Computed values

Formula; Space group; System; measured; Functional; Remark; Result
TaNb3S8; Imm2; at 3 GPa; -; revTPSS; -; density of states within about 0.4 eV of the Fermi level 0.672 states/eV per atom
Y6Pd5Ga; Cmmm; -; -; r2SCAN; -; "nearest neighbours (Y–Pd) 2.95 Å; nearest neighbours (Y–Ga) 3.06 Å"
Nb5Ge3; No. 140; -; -; r2SCAN; -; "states at the Fermi level per eV per atom of its element (Nb 4d) 0.58; states at the Fermi level per eV per atom of its element (Ge 4s) 0.005; states at the Fermi level per eV per atom of its element (Ge 4p) 0.084"
rock-salt BaTe; -; -; volume 42.62 Å³/atom (diffraction); HSE06; -; volume 43.8 Å³ per atom
ThCr2Si2-type NdCo2Si2(103) slab; -; nonmagnetic calculation; -; r2SCAN; -; surface energy 1.72 J/m²
TiRuNi3Al3; No. 38; -1.6% strain applied along the [100] axis; -; PBEsol; -; "density of states within about 0.2 eV of the Fermi level 0.638 states/eV per atom; energy relative to the unstrained cell 2.508 meV/atom; uniaxial stress, positive in tension -3.730 GPa"
Ba4Sr6NiPd; Pmmm; -; -; PBEsol; -; density of states within about 0.4 eV of the Fermi level 1.038 states/eV per atom
YZr3Al8; No. 160; -; -; r2SCAN; -; "log moment slope with log volume 10.3; hydrostatic bulk modulus 110 GPa"
Bi2CrS4; No. 12; -; -; r2SCAN; -; band centre from the Fermi level (filled shells, S 3p) -4.05 eV
MoVCu2Ge4; No. 99; -; -; PET-OMAD-S (machine-learned potential); -; "elastic constant C44 80.00 GPa; Poisson's ratio (Hill average) 0.296; longitudinal speed of sound in a polycrystal 5.397 km/s; transverse speed of sound in a polycrystal 2.905 km/s; elastic Debye temperature 400.8 K"
Y2S3; P-3m1; -; Y2S3 (P21/m): volume 23.57 Å³/atom (293 K, diffraction); HSE12; -; volume 23.3 Å³ per atom
RhAs; Pnma; -; -; PBEsol with the coupling to phonons; -; Sommerfeld coefficient γ 3.08 mJ/(mol K²)
CoNi2; No. 71; -; -; r2SCAN; -; "rms displacement along one axis at 0 K (Co) 0.039 Å; rms displacement along one axis at 0 K (Ni) 0.039 Å"
BiMnNbO5; No. 2; -; -; r2SCAN+U; -; "elastic constant (C45) 17.7 GPa; elastic constant (C46) -2.9 GPa; elastic constant (C56) 3.0 GPa"
La2CF2; No. 164; -; -; HSE06; -; calculated band gap 1.57 eV
NdNiIn4; No. 63; -; -; r2SCAN; -; "interband ε2 (3 eV) 17; interband ε2 (5 eV) 7.2"
double perovskite Sr2MnTeO6; No. 14; -; -; HSE06; -; volume 13.0 Å³ per atom
Ca2CrO4; No. 33; -; -; r2SCAN+U; -; "energy above hull 28 meV/atom; density 3.65 g/cm³"
Zn in place of Ga at the interface of Pt(311) on GaN(10-10); -; 2.02×10¹⁴ per cm²; -; HSE06; "this method puts another site lower; an idealized interface; the same calculation in r2SCAN failed its lab check on Si and Ge"; "electron barrier 2.24 eV; hole barrier 0.95 eV"
Sr4Au; No. 221; -; -; r2SCAN; -; "absorption of a small sphere in water (400 to 700 nm) 68 μm²/μm³; absorption of a small sphere in water (700 to 1350 nm) 6.3 μm²/μm³"
C12H17NO4; No. 15; -; -; r2SCAN+rVV10; -; "gap slope with pressure -38.2 meV/GPa; calculated gap slope with log volume 0.57 eV; calculated least direct gap slope with log volume 0.48 eV; hydrostatic bulk modulus 14.9 GPa"
HfZrAu2Ga2; No. 187; -; -; r2SCAN; -; mean interband ε2 from 800 to 2500 nm 17
O3-NaRhO2; R-3m; interstitial H; -; r2SCAN with HSE06 band edges; -; "unpaired electrons (charge +1) 0.00; unpaired electrons (charge 0) 1; unpaired electrons (charge -1) 0.00"
C3H8Cl5N2NaO2Os(100) slab; No. 2; H termination above H, C (out of CHN), N (out of HNClO), Cl, C, HClO (out of HNClO), H, HN (out of CHN), C, NaOs and H, from the bulk band edges; -; r2SCAN+rVV10; -; surface ionization energy 5.34 eV
Rh4PdGa5; No. 123; -; -; r2SCAN; -; "nearest neighbours (Rh–Ga) 2.59 Å; nearest neighbours (Pd–Ga) 2.68 Å"
SrPt2(110) slab; No. 227; half a plane of Pt termination above SrPt; -; r2SCAN; -; tensile surface stress averaged over directions 1.1 N/m
Ra2Pt3O8; No. 12; -; -; r2SCAN; -; "field gradient Vzz (Ra) -56.5 ×10²¹ V/m²; field gradient's asymmetry (Ra) 0.25"
VCo3Ni4; No. 139; -; -; r2SCAN; -; "unscreened plasma energy of free electrons 4.05 eV; least unscreened plasma energy over polarisations 3.14 eV; lowest plasmon 12.01 eV; plasmonic quality −ε1/ε2 at 633 nm 0.23; sunlight absorbed by an opaque piece 32 %; daylight through a 10 nm film 10 %"
CaAuSi; P4/nmm; -; -; MACE-MPA-0 (machine-learned potential); -; bulk modulus 67 GPa
ZrSi2; No. 63; -; linear thermal expansion coefficient 8.6 10⁻⁶/K (293 to 1343 K); r2SCAN; -; "mean linear thermal expansion at 300 K 8.5 ppm/K; mean linear thermal expansion from 300 to 1000 K 9.4 ppm/K; fully quasi harmonic thermal expansion at 300 K 8.8 ppm/K; electrons part of thermal expansion 0.1 ppm/K; mean Gruneisen parameter at 300 K 1.48; thermal pressure at 300 K 3.2 MPa/K"
Y6Au5; No. 71; -; -; r2SCAN; -; "width of hyperbolic range 0.00 eV; mean interband ε2 from 800 to 2500 nm 43"
Pb(001)–zircon-type YVO4(100) interface; -; -; -; r2SCAN+rVV10; -; spacing 2.30 Å